## η-Sn4Au in Ccce, #68
r2SCAN+D4 results
formation energy per atom: 0.01 eV atom⁻¹
observed: Sn4Au (Aea2): formation enthalpy = -39.5 kJ/mol (by solution calorimetry)

## CuCoRuTa in F-43m, #216
r2SCAN results
formation energy per atom: -0.03 eV atom⁻¹

## Ga2Ni2Y in Fddd, #70
HSE06 results
formation energy per atom: -0.58 eV atom⁻¹

## Y8C3OSe4 in R-3m, #166
r2SCAN results
formation energy per atom: -1.71 eV atom⁻¹

## Ce2SeCl2F2 in R-3m
r2SCAN+rVV10 results
formation energy per atom: -3.27 eV atom⁻¹

## CuRhLa2 in Amm2, #38
r2SCAN results
formation energy per atom: -0.48 eV atom⁻¹

## InZrHf2C in P4/mmm, #123
r2SCAN results
formation energy per atom: -0.58 eV atom⁻¹

## BiTeO in I4/mmm, #139
r2SCAN results
formation energy per atom: -0.70 eV atom⁻¹

## EuCs2P2O7 in C2/c, #15
r2SCAN results
formation energy per atom: -2.69 eV atom⁻¹

## Ge4Te9 in Pca2_1, #29
r2SCAN+rVV10 results
formation energy per atom: -0.02 eV atom⁻¹

## B4N2PAs in Pmm2
LDA results
formation energy per atom: -0.28 eV atom⁻¹

## PdSn in P6/mmm
PBEsol results
formation energy per atom: -0.45 eV atom⁻¹

## CuLa3 in P4/mmm, #123
r2SCAN results
formation energy per atom: -0.04 eV atom⁻¹

## Li2AlO(BO3) in P21/c
r2SCAN results
formation energy per atom: -2.75 eV atom⁻¹

## Ni2Ca2GeSi in P4mm, #99
r2SCAN results
formation energy per atom: -0.57 eV atom⁻¹

## Ni2BaSiO6 in P2/c, #13
r2SCAN+U results
formation energy per atom: -2.12 eV atom⁻¹

## ZnCu3Te4 in P-43m, #215
LDA results
formation energy per atom: -0.06 eV atom⁻¹

## pyrochlore Ir2Y2O7
r2SCAN results
formation energy per atom: -2.31 eV atom⁻¹

## SrBaTeSe in R3m, #160
r2SCAN+rVV10 results
formation energy per atom: -2.21 eV atom⁻¹

## CoTlKCl4 in P2_1/m, #11
r2SCAN+U+rVV10 results
formation energy per atom: -1.43 eV atom⁻¹

## PuNaCs2At6 in Fm-3m, #225
r2SCAN+rVV10 results
formation energy per atom: -1.32 eV atom⁻¹

## In3AlPSb3 in R3m
mBEEF results
formation energy per atom: -0.23 eV atom⁻¹

## Sc8C2N3 in C2/m, #12
r2SCAN results
formation energy per atom: -1.26 eV atom⁻¹

## Ru2RaXe5F22 in Fmmm, #69
r2SCAN results
formation energy per atom: -1.55 eV atom⁻¹

## TlCsGe2Te3 in P2_13, #198
r2SCAN+rVV10 results
formation energy per atom: -0.38 eV atom⁻¹

## SnZrSiO6 in Imma, #74
r2SCAN+rVV10 results
formation energy per atom: -2.92 eV atom⁻¹

## Ga2Sm2CaO7 in Cc, #9
r2SCAN results
formation energy per atom: -2.98 eV atom⁻¹

## SrEuZnN2 in I4mm
r2SCAN results
formation energy per atom: -0.79 eV atom⁻¹

## AgSbBr6 in P4_2/m, #84
r2SCAN+rVV10 results
formation energy per atom: -0.46 eV atom⁻¹

## Sc3BiN2 in P6_3/mmc, #194
r2SCAN results
formation energy per atom: -1.58 eV atom⁻¹

## CaAu2GaSn in P4/nmm
r2SCAN results
formation energy per atom: -0.55 eV atom⁻¹

## MnRbCs2Cl6 in I4/mmm, #139
r2SCAN+U+rVV10 results
formation energy per atom: -1.90 eV atom⁻¹